DFT results

Crystal, Symmetry, Case, measured, Functional, Result
β-Mn-type Mo3Al2C, -, -, "Sommerfeld coefficient 18.66 mJ/(mol K²) (above 5.5 K, by relaxation calorimetry, on a polycrystal)", PBEsol+DMFT, electronic specific heat coefficient Cel/T 7.998 mJ/(mol K²)
monoclinic Y4CTe2Se, P2/m, -, -, r2SCAN meta-GGA, hull distance 14 meV/atom; atomisation energy per atom 5.37 eV per atom; electronic density of states at the Fermi level N(EF) 0.34 per eV per atom; band value of the electronic specific heat coefficient 6.32 mJ/(mol K²); crystal density 5.90 g cm⁻³; formation energy E_f calculated with spin–orbit coupling (SOC) -1.465 eV per atom
hexagonal MnPtGa, P63/mmc, -, -, r2SCAN meta-GGA, "constant-volume heat capacity (Cv, 50 K) 27.6 J/(mol K); constant-volume heat capacity (Cv, 100 K) 52.5 J/(mol K); constant-volume heat capacity (Cv, 200 K) 67.5 J/(mol K); constant-volume heat capacity (Cv, 298 K) 71.4 J/(mol K); constant-volume heat capacity (Cv, 600 K) 74.1 J/(mol K); constant-volume heat capacity (Cv, 1000 K) 74.4 J/(mol K)"
monoclinic In5Sn4Bi2, C2/m, -, -, r2SCAN meta-GGA, hull distance 122 meV/atom; atomisation energy per atom 2.60 eV per atom; electronic density of states at the Fermi level N(EF) 0.45 per eV per atom; band value of the electronic specific heat coefficient 11.8 mJ/(mol K²); crystal density 7.80 g cm⁻³; formation energy E_f calculated with spin–orbit coupling (SOC) 0.091 eV per atom
chalcopyrite lithium gallium ditelluride (LiGaTe2), -, -, -, "r2SCAN+rVV10, harmonic", "maximum phonon wavenumber at the r2SCAN level 345 cm-1; S_vib(298 K, r2SCAN) 149.6 J/(mol K); largest-magnitude imaginary frequency in the r2SCAN phonon spectrum (shown as negative, 0 if none) 0 cm-1; single-axis r.m.s. atomic displacement √⟨u²⟩ of Te at T = 0 K (r2SCAN meta-GGA) 0.0437 angstrom; mean vibration frequency of tellurium atoms with the r²SCAN meta-GGA 100 cm-1; r²SCAN average force constant of tellurium 105 N/m"
tetragonal Pd5BiSe2, I4/mmm, "nanosheet, number of layers: 2", -, PBEsol+DMFT, electronic specific heat coefficient Cel/T 10.536 mJ/(mol K²)
tetragonal FeNi2Cu, P4/mmm, -, -, r2SCAN meta-GGA, hull distance 70 meV/atom; atomisation energy per atom 4.49 eV per atom; electronic density of states at the Fermi level N(EF) 0.60 per eV per atom; band value of the electronic specific heat coefficient 5.68 mJ/(mol K²); crystal density 8.89 g cm⁻³
rhombohedral Fe3Si2, R-3m, ε_biax = -0.75% in the (0001) plane, -, PBEsol+DMFT, electronic specific heat coefficient Cel/T 56.15 mJ/(mol K²)
orthorhombic Ta6Nb5W, Immm, -, -, r2SCAN meta-GGA, hull distance 14 meV/atom; atomisation energy per atom 7.33 eV per atom; electronic density of states at the Fermi level N(EF) 1.22 per eV per atom; band value of the electronic specific heat coefficient 34.6 mJ/(mol K²); crystal density 13.47 g cm⁻³; formation energy E_f calculated with spin–orbit coupling (SOC) -0.012 eV per atom
cubic MnPd2As, Fm-3m, -, -, r2SCAN meta-GGA, hull distance 105 meV/atom; atomisation energy per atom 3.93 eV per atom; electronic density of states at the Fermi level N(EF) 0.39 per eV per atom; band value of the electronic specific heat coefficient 3.68 mJ/(mol K²); crystal density 9.30 g cm⁻³
monoclinic Y4PtTe2Se, P2/m, -, -, r2SCAN+rVV10, hull distance 27 meV/atom; atomisation energy per atom 5.55 eV per atom; electronic density of states at the Fermi level N(EF) 0.50 per eV per atom; band value of the electronic specific heat coefficient 9.52 mJ/(mol K²); crystal density 6.83 g cm⁻³; formation energy E_f calculated with spin–orbit coupling (SOC) -1.641 eV per atom
monoclinic K3Y2PaTe6, C2/m, -, -, r2SCAN+rVV10, hull distance 21 meV/atom; atomisation energy per atom 4.26 eV per atom; electronic density of states at the Fermi level N(EF) 0.48 per eV per atom; band value of the electronic specific heat coefficient 13.6 mJ/(mol K²); crystal density 5.06 g cm⁻³; formation energy E_f calculated with spin–orbit coupling (SOC) -1.466 eV per atom
tetragonal MgInVO4, P4122, -, -, r2SCAN+U, "constant-volume heat capacity (Cv, 50 K) 13.3 J/(mol K); constant-volume heat capacity (Cv, 100 K) 44.1 J/(mol K); constant-volume heat capacity (Cv, 200 K) 100.8 J/(mol K); constant-volume heat capacity (Cv, 298 K) 131.6 J/(mol K); constant-volume heat capacity (Cv, 600 K) 161.7 J/(mol K); constant-volume heat capacity (Cv, 1000 K) 169.4 J/(mol K)"
NiAs-type VS, P63/mmc, at 10 GPa, -, PBEsol+DMFT, electronic specific heat coefficient Cel/T 5.180 mJ/(mol K²)
orthorhombic Sr2MgAu, Amm2, -, -, r2SCAN meta-GGA, hull distance 66 meV/atom; atomisation energy per atom 2.60 eV per atom; electronic density of states at the Fermi level N(EF) 0.67 per eV per atom; band value of the electronic specific heat coefficient 6.36 mJ/(mol K²); crystal density 4.88 g cm⁻³; formation energy E_f calculated with spin–orbit coupling (SOC) -0.423 eV per atom
TiAsSe, C2/m, -, -, PBEsol+DMFT, electronic specific heat coefficient Cel/T 1.137 mJ/(mol K²)
rhombohedral MgZrN2, R-3m, -, -, r2SCAN meta-GGA, orientation-averaged linear thermal expansion coefficient αL(300 K) 8.979 ppm/°C; Grüneisen parameter at 300 K 1.854; constant-pressure heat capacity (Cp) at 300 K 77.20 J/(mol K); entropy S at T = 298.15 K 66.56 J/(mol K)
tetragonal Pd5Ag2Sn, I4/mmm, -, -, r2SCAN meta-GGA, hull distance 0.0 meV/atom; atomisation energy per atom 3.98 eV per atom; electronic density of states at the Fermi level N(EF) 0.16 per eV per atom; band value of the electronic specific heat coefficient 3.12 mJ/(mol K²); crystal density 11.23 g cm⁻³; formation energy E_f calculated with spin–orbit coupling (SOC) -0.293 eV per atom
rhombohedral TiSe2 (titanium(IV) selenide), R3m, under 0.5 GPa, -, PBEsol+DMFT, electronic specific heat coefficient Cel/T 2.049 mJ/(mol K²)
orthorhombic La4NiRu2, Fdd2, -, -, r2SCAN meta-GGA, hull distance 84 meV/atom; atomisation energy per atom 4.93 eV per atom; electronic density of states at the Fermi level N(EF) 0.67 per eV per atom; band value of the electronic specific heat coefficient 11.13 mJ/(mol K²); crystal density 7.58 g cm⁻³
tetragonal ZrPd2Cu, I4/mmm, at the lattice parameters of ZrPd2Au, -, PBEsol+DMFT, electronic specific heat coefficient Cel/T 3.976 mJ/(mol K²)
orthorhombic Y3Au2Al9, Immm, -, -, r2SCAN meta-GGA, hull distance 36 meV/atom; atomisation energy per atom 4.24 eV per atom; electronic density of states at the Fermi level N(EF) 0.24 per eV per atom; band value of the electronic specific heat coefficient 8.0 mJ/(mol K²); crystal density 5.61 g cm⁻³; formation energy E_f calculated with spin–orbit coupling (SOC) -0.575 eV per atom
monoclinic Zr2TiNi2Pd2As4, Pm, -, -, r2SCAN meta-GGA, hull distance 50 meV/atom; atomisation energy per atom 4.92 eV per atom; electronic density of states at the Fermi level N(EF) 0.21 per eV per atom; band value of the electronic specific heat coefficient 5.5 mJ/(mol K²); crystal density 7.81 g cm⁻³
monoclinic La8Rh3Ir2, C2/m, -, -, r2SCAN meta-GGA, hull distance 23 meV/atom; atomisation energy per atom 5.46 eV per atom; electronic density of states at the Fermi level N(EF) 0.72 per eV per atom; band value of the electronic specific heat coefficient 22.0 mJ/(mol K²); crystal density 7.29 g cm⁻³; formation energy E_f calculated with spin–orbit coupling (SOC) -0.672 eV per atom
orthorhombic Sr4PdAg3, Pmm2, -, -, r2SCAN meta-GGA, hull distance 6 meV/atom; atomisation energy per atom 2.86 eV per atom; electronic density of states at the Fermi level N(EF) 0.51 per eV per atom; band value of the electronic specific heat coefficient 9.52 mJ/(mol K²); crystal density 5.31 g cm⁻³
orthorhombic HfRhAl2, Cmcm, -, -, r2SCAN meta-GGA, hull distance 54 meV/atom; atomisation energy per atom 5.55 eV per atom; electronic density of states at the Fermi level N(EF) 0.46 per eV per atom; band value of the electronic specific heat coefficient 4.28 mJ/(mol K²); crystal density 8.41 g cm⁻³; formation energy E_f calculated with spin–orbit coupling (SOC) -0.801 eV per atom
orthorhombic Ni3Ge2, Pmma, -, -, r2SCAN meta-GGA, hull distance 10 meV/atom; atomisation energy per atom 4.60 eV per atom; electronic density of states at the Fermi level N(EF) 0.52 per eV per atom; band value of the electronic specific heat coefficient 6.15 mJ/(mol K²); crystal density 8.53 g cm⁻³
MgZr8, I4/mmm, -, -, r2SCAN meta-GGA, hull distance 58 meV/atom; atomisation energy per atom 5.20 eV per atom; electronic density of states at the Fermi level N(EF) 0.99 per eV per atom; band value of the electronic specific heat coefficient 21.06 mJ/(mol K²); crystal density 6.01 g cm⁻³
rhombohedral Ba2PdGaAl6, R-3m, -, -, r2SCAN meta-GGA, hull distance 80 meV/atom; atomisation energy per atom 3.65 eV per atom; electronic density of states at the Fermi level N(EF) 0.27 per eV per atom; band value of the electronic specific heat coefficient 6.5 mJ/(mol K²); crystal density 4.29 g cm⁻³
orthorhombic Sr2Cu2O5, Pbam, -1.2% strain applied along the [100] axis, -, PBEsol+DMFT, electronic specific heat coefficient Cel/T 3.537 mJ/(mol K²)
Pt5Ga2Al, Pbam, -, -, r2SCAN meta-GGA, hull distance 23 meV/atom; atomisation energy per atom 5.42 eV per atom; electronic density of states at the Fermi level N(EF) 0.27 per eV per atom; band value of the electronic specific heat coefficient 5.12 mJ/(mol K²); crystal density 16.05 g cm⁻³; formation energy E_f calculated with spin–orbit coupling (SOC) -0.671 eV per atom
monoclinic La5RuPt2, C2/m, -, -, r2SCAN meta-GGA, hull distance 56 meV/atom; atomisation energy per atom 5.40 eV per atom; electronic density of states at the Fermi level N(EF) 0.73 per eV per atom; band value of the electronic specific heat coefficient 13.76 mJ/(mol K²); crystal density 7.58 g cm⁻³; formation energy E_f calculated with spin–orbit coupling (SOC) -0.709 eV per atom